When the (010) surface of Sn3GeSi2 [Cm] (8.5 Å film, hydrogen-capped) is calculated with hybrid DFT (HSE06), the surface ionization energy is 4.8 eV.
When the (001) surface plane of CdZn4Se5 [I-4m2] (a half layer of Cd termination above Se, from the bulk band edges) is calculated with DFT (r2SCAN), the surface ionization energy is 5.3 eV.
When the (10-1) surface of SrSnSiS4 [P21/m] (ending in Sr over S, from the bulk band edges) is calculated with hybrid DFT (HSE06), the surface ionization energy is 5.4 eV.
We ran DFT (r2SCAN) on the (100) surface plane of SrZnPF [P4/nmm] (SrZnPF termination above SrZnPF, from the bulk band edges) and found that its surface ionization energy is 3.8 eV.
We ran r2SCAN+D3(BJ) on a 2D slab of HfSn2Se6 [P-31m] (1 monolayer) and found that its surface ionization energy is 6.4 eV.
We ran hybrid DFT (HSE06) on the (11-20) surface of BaB12H12 [P31c] (ending in half a plane of H over half a plane of H, half a plane of H, B, H, B, B, half a plane of H and B, from the bulk band edges) and found that its surface ionization energy is 8.4 eV.
We ran hybrid DFT (HSE06) on the (101) surface of RbCuO [I4/mmm] (ending in half a plane of Rb over O, from the bulk band edges) and found that its surface ionization energy is 2.8 eV.
When the (010) surface of CdTe [Pbca] (9.2 Å film) is calculated with HISS+SOC, the surface ionization energy is 5.9 eV. Experiment gives CdTe (phase not stated) a surface ionisation energy of 5.78 eV (p-type, quoted as hole affinity).
We ran hybrid DFT (HSE06) on the (110) surface of Dy3InS6 [Pnnm] (ending in In2S3 (out of In2S4) over S, from the bulk band edges) (remark: 4f levels left out) and found that its surface ionization energy is 6.8 eV.
When the (011) surface plane of Ba3(CO3)Cl4 [Pnma] (2 Cl termination above Ba, from the bulk band edges) is calculated with hybrid DFT (HSE06), the surface ionization energy is 7.6 eV.
When the (001) surface plane of LaSb3S6 [P21/m] is calculated with r2SCAN+rVV10, the surface ionization energy is 6.2 eV.
We ran HISS on the (110) surface of Cs2RbGaF6 [Fm-3m] (6.5 Å film) and found that its surface ionization energy is 9.0 eV.
When the (101) surface plane of C3H4KN3OS3 [P-1] (KH termination above 2 O, S, H and KC6H6N5S2, from the bulk band edges) is calculated with r2SCAN+rVV10, the surface ionization energy is 5.7 eV.
We ran r2SCAN+rVV10 on the (001) surface plane of Li2MgSnSe4 [I-42m] and found that its surface ionization energy is 5.0 eV.
We ran hybrid DFT (HSE06) on the (110) surface of CuGa2AsSe2 [Cmc21] (11.9 Å film) and found that its surface ionization energy is 5.2 eV.
We ran DFT (PBEsol) on the (010) surface plane of SrCa5O6 [C2/m] (t_film = 10.3 Å) and found that its surface ionization energy is 3.7 eV.
We ran hybrid DFT (HSE06) on the (110) surface plane of Ag3Rh(PO4)2 [C2/m] (AgO (out of AgPO) termination above P (out of AgPO) and 2 O, from the bulk band edges) and found that its surface ionization energy is 7.0 eV.
We ran hybrid DFT (HSE06) on the (13-3) surface plane of MgZn2O3 [Cc] (MgZn2O3 termination above MgZn2O3, from the bulk band edges) and found that its surface ionization energy is 6.8 eV.
When the (103) surface plane of germanium monosulfide (GeS) [P4/nmm] (S termination above Ge, from the bulk band edges) is calculated with hybrid DFT (HSE06), the surface ionization energy is 4.8 eV. Experimentally, GeS (orthorhombic layered, Pnma) has a surface ionisation energy of 5.74 eV (XPS).
We ran r2SCAN+rVV10 on the (100) surface plane of Ba6Te2Se3S [C2/m] (Ba2TeSe termination above Ba2SeS, from the bulk band edges) and found that its surface ionization energy is 4.7 eV.
When the (0001) surface plane of Bi5Ga3Cl12 [R-3c] (Bi termination above 3 Cl, from the bulk band edges) is calculated with hybrid DFT (HSE06), the surface ionization energy is 6.8 eV.
We ran DFT (r2SCAN) on the (010) surface of CaBeO2 [P212121] and found that its surface ionization energy is 5.3 eV.
When the (110) surface plane of Sr6Co(CN2)2N3 [P21212] (2 Sr termination above N, from the bulk band edges) is calculated with DFT (r2SCAN) (remark: The ionisation energy lies outside the usual range, so it may be wrong), the surface ionization energy is 2.9 eV.
When the (100) surface of rutile SnO2 [P42/mnm] (ending in O over Sn, from the bulk band edges) is calculated with DFT (r2SCAN), the surface ionization energy is 8.4 eV. In the lab, SnO2 (P42/mnm) shows a surface ionisation energy of 7.9 eV (valence band maximum relative to vacuum).
We ran hybrid DFT (HSE06) on the (100) surface of BaTe [Pm-3m] (ending in half a plane of Te over Ba, from the bulk band edges) and found that its surface ionization energy is 6.0 eV. In the lab, BaTe (cubic, Fm-3m) shows a surface ionisation energy of 4.8 eV (298 K, photoelectric threshold).
When the (011) surface plane of LiB6C [Amm2] (B termination above 2 B and Li, from the bulk band edges) is calculated with DFT (r2SCAN), the surface ionization energy is 5.8 eV.
We ran r2SCAN+U on the (001) surface plane of Cs2Ni(NO3)4 [P-1] (CsO termination above O, from the bulk band edges) and found that its surface ionization energy is 5.9 eV.
We ran hybrid DFT (HSE06) on the (101) surface plane of tristrontium silicate (Sr3SiO5) [P4/ncc] (a half layer of O termination above O, from the bulk band edges) and found that its surface ionization energy is 5.8 eV.
When the (011) surface of BaAu2(AsO4)2 [P-1] is calculated with DFT (r2SCAN), the surface ionization energy is 7.5 eV.
We ran hybrid DFT (HSE06) on the (011) surface plane of Sr2VO4Cl [Pbcm] (O termination above Cl, from the bulk band edges) and found that its surface ionization energy is 7.6 eV.
When the (100) surface plane of SrCu2O2 [I41/amd] is calculated with DFT (r2SCAN), the surface ionization energy is 3.8 eV.
When the (110) surface plane of brownmillerite-type Sr2In2O5 (a half layer of In termination above O, from the bulk band edges) is calculated with hybrid DFT (HSE06), the surface ionization energy is 4.3 eV.